F
First ionisation energy: 17.42 eV

Al
First ionisation energy: 5.99 eV